1. KAu₃Sn₃ [Pmmn]: DFT-r2SCAN a-axis length 4.663 Å, cell length b 7.783 Å, unit-cell edge length c 9.391 Å, calculated density 9.608 g/cm3, mean distance to the closest neighbouring atom 2.893 Å, minimum distance between any two atoms 2.775 Å [measured: a = 4.661, b = 7.659, c = 9.271 Å (293 K, diffraction, on the paper's own axes)]
2. KTP-type rubidium titanyl arsenate: PBE+D3 a-axis length 13.328 Å, cell length b 6.724 Å, unit-cell edge length c 10.784 Å [measured: a = 13.261, b = 6.679, c = 10.769 Å (295 K, diffraction, on the paper's own axes)]
3. LaCu2Sb2Se2O4 [I4/mmm]: r2SCAN+rVV10 a-axis length 3.843 Å, unit-cell edge length c 24.73 Å
4. CuSiO₃·H₂O [R3̄]: PBE0 a-axis length 14.620 Å, unit-cell edge length c 7.766 Å [measured: a = 14.61, c = 7.8 Å (dioptase (phenacite type), 298 K, X-ray diffraction)]
5. InGaO₃ II: DFT-HSE06 a-axis length 3.320 Å, unit-cell edge length c 12.06 Å, calculated density 6.707 g/cm3, mean distance to the closest neighbouring atom 1.990 Å, smallest first-neighbour distance of gallium 1.917 Å, maximum first-shell bond length around gallium 1.964 Å [measured: a = 3.31, c = 12.039 Å (diffraction)]
6. Ti3Ni4 [R-3]: DFT-r2SCAN a-axis length 11.15 Å, unit-cell edge length c 5.010 Å [measured: a = 11.177, c = 5.058 Å (293 K, diffraction)]
7. tin ditelluride [P6₃mc], +3% [0001] uniaxial strain: r2SCAN+D3(BJ) a-axis length 4.129 Å, unit-cell edge length c 13.12 Å, calculated density 6.413 g/cm3, mean distance to the closest neighbouring atom 2.958 Å, smallest first-neighbour distance of tin 2.955 Å, maximum first-shell bond length around tin 2.964 Å
8. BSi₂P [I4̄2d], pressurized to 6 GPa: DFT-HSE06 a-axis length 4.887 Å, unit-cell edge length c 9.705 Å, calculated density 2.807 g/cm3, mean distance to the closest neighbouring atom 2.050 Å, smallest first-neighbour distance of boron 1.980 Å, maximum first-shell bond length around boron 1.980 Å